Calculated properties

Br<sub>2</sub>F<sub>5</sub>SbSr (P-1, no. 2); r²SCAN+rVV10 with independent particles and HSE06's gap, where absorption reaches 1 per μm (remark: by direct transitions alone, 0.08 eV above the indirect gap); absorption onset (α = 1 μm⁻¹) 2.55 eV
CrO<sub>4</sub>Tc (I4<sub>1</sub>md, no. 109); r²SCAN+U; theoretical bandgap energy 0.00 eV
Bi<sub>2</sub>Ga<sub>2</sub>InP (I-4m2, no. 119); PET-OMat-S (machine-learned potential); formation energy 0.01 eV atom⁻¹
BiF<sub>5</sub>Tl<sub>2</sub> (Amm2, no. 38); r²SCAN+rVV10; formation energy ΔE<sub>cp</sub> relative to the most competing phases 41 meV atom⁻¹
diamond-cubic Ge (Fd-3m); DFT (PBE); K<sub>0</sub> 60 GPa [experiment: bulk modulus = 77.8 GPa]
rhombohedral La<sub>2</sub>Ni<sub>7</sub>; r2SCAN meta-GGA; atomic volume 14.7 Å³/atom [experiment: La2Ni7 (P63/mmc): volume = 15.12 Å³/atom (diffraction)]
AgBiI<sub>4</sub>O<sub>12</sub> (Cc, no. 9); r²SCAN+rVV10; total (electronic + ionic) dielectric constant 19.2
Al<sub>3</sub>Zr (Pm-3m, no. 221), on the lattice of ZrIr3; optB88-vdW; density of states N(E) averaged over approximately E<sub>F</sub> ± 0.2 eV 0.395 states/eV per atom; mean Fermi velocity ⟨v<sub>F</sub>⟩ 7.954 10⁵ m/s
rock-salt ZrB (Fm-3m); DFT (PBEsol); mass density 5.889 g/cc; average nearest-neighbor distance 2.432 Å; lattice constant a 4.864 Å; mean B-site bond distance (CN = 6) 2.432 Å [experiment: density = 6.7 g/cm³ (cubic, theoretical density), a = 4.659 Å (cubic)]
fluorite-type CoSi<sub>2</sub> (Fm-3m, no. 225), at 5 GPa; DFT (PBE); lowest optical phonon frequency at Γ (imaginary shown as negative) 341.6 1/cm
Bi2Te3, sheet, two layers, turned 180°, Te over Te; HSEsol; theoretical bandgap energy 1.17 eV
Ba<sub>2</sub>H<sub>2</sub>Te (P-3m1, no. 164); HSE06 hybrid DFT; theoretical minimum direct band gap 2.90 eV
MoNTi (R3m, no. 160); DFT (PBE) (remark: doubtful: it includes the strain energy of another functional's geometry); formation energy -0.90 eV atom⁻¹
InTe (F-43m, no. 216); r²SCAN+rVV10, from the optical spectrum; plasma frequency ω<sub>p</sub> of the free electrons 3.20 eV
B<sub>6</sub>O<sub>12</sub>RbTa (R-3c, no. 167); r²SCAN+rVV10; formation energy -2.70 eV atom⁻¹
CNNbTi (P3m1, no. 156); r2SCAN meta-GGA; atomic volume 10.8 Å³/atom
Hf2Si2SO7 (Cm), +5.4% shear strain between [100] and [010]; SCAN; theoretical lowest direct band-gap energy E<sub>dir</sub> 4.117 eV
CoBrCl (I212121); r²SCAN+U+rVV10; formation energy -0.81 eV atom⁻¹
BaZrSe3 (P-1); r²SCAN+rVV10; mass density 5.15 g/cc; formation energy ΔE<sub>cp</sub> relative to the most competing phases 96 meV atom⁻¹; cohesive energy of the solid 5.13 eV atom⁻¹
Ti2CBr2 (R-3m); r²SCAN+rVV10; barrier height for layer gliding 1.37 meV Å⁻²
STeTi (P3m1, no. 156); r²SCAN+rVV10; atomic volume 23.4 Å³/atom
Cl<sub>3</sub>CoCs (Pm-3m, no. 221), kelvin: 1200; PBEsol+DMFT on the frontier bands at 1200 K, paramagnetic; band gap in the paramagnetic state (frontier-band DMFT) 2.6 eV; single-axis long-lived local moment of the paramagnetic phase with the frontier bands treated in DMFT 3 μB; single-axis instantaneous local moment (frontier-band DMFT) 2.98 μB
ordered Sn<sub>0.5</sub>Ge<sub>0.25</sub>Si<sub>0.25</sub> (P-4m2, no. 115); RPBE; formation energy 0.09 eV atom⁻¹
LiO<sub>4</sub>Rh<sub>2</sub> (Fd-3m, no. 227); r2SCAN meta-GGA; largest local moment 0.28 μB; saturation magnetic polarisation J<sub>s</sub> 0.15 T; magnitude of the spin polarisation P at the Fermi energy 96 %; energy advantage of parallel spin alignment over the best alternative arrangement 10 meV per magnetic atom